First-principles data

orthorhombic AgCrHfS4 (silver chromium hafnium sulfide) in Imma, No. 74, (0 0 1) surface plane, Ag termination above Cr2S4, from the bulk band edges; DFT (r2SCAN); surface electron affinity: 4.64 eV
monoclinic AlBrS in C2/m, No. 12; HSE06+D3 (remark: without LO-TO splitting); highest phonon wavenumber at q = 0 (without LO–TO splitting): 514 1/cm
Co2AlSi2(0001)/LaH2(111); r²SCAN+rVV10; W_sep: 2.76 J/m^2; shortest film–substrate distance: 1.75 Å; V_CPD: 2.63 eV
hexagonal CuGeNd3S7 in P63, No. 173; DFT (r2SCAN); elastic modulus c11: 124 GPa; elastic modulus c12: 40.7 GPa; elastic modulus c13: 50.9 GPa; elastic modulus c33: 95.8 GPa; elastic modulus c44: 37.4 GPa
monoclinic intermetallic MgZn11Ga in C2/m, No. 12; DFT (r2SCAN); real permittivity ε′ at 633 nm: -37; optical dielectric constant (imaginary part, 633 nm): 31
La2Zr2O7 in C2/m, (110) surface, ending in O over O and La, from the bulk band edges; DFT (r2SCAN); VBM depth below vacuum: 6.67 eV
tetragonal intermetallic Fe5Co4 in I4/mmm, No. 139; r²SCAN + spin-orbit coupling; MAE per unit volume: 0.34 MJ/m³; magnetic anisotropy energy (MAE): 0.024 meV per magnetic atom; μ₀H_a: 0.35 T; dimensionless magnetic hardness (κ): 0.27; upper limit of the energy product: 582 kJ/m³; spin magnetization: 2.42 T
YAgGe in P63mc; PET-OMAD-S (machine-learned potential); formation energy: -0.69 eV/atom
hexagonal SrPdSb (strontium palladium antimonide) in P-6m2, No. 187, +1% uniaxial deformation along [1-100]; DFT (PBEsol); average volume per atom: 26.2 Å^3/atom
monoclinic ZnMn2O4 (zinc manganese oxide) in Cm, No. 8; r²SCAN+U; average volume per atom: 10.8 Å^3/atom [observed: ZnMn2O4 (I41/amd): volume = 10.80 Å³/atom (diffraction)]
tetragonal AgCuIn2S4 (silver copper indium sulfide) in I-4, No. 82, (1 0 1) surface plane, S termination above In, from the bulk band edges; DFT (r2SCAN); VBM depth below vacuum: 5.58 eV
monoclinic CaMg5Se6 (calcium magnesium selenide) in C2/m, No. 12; WC; average volume per atom: 21.5 Å^3/atom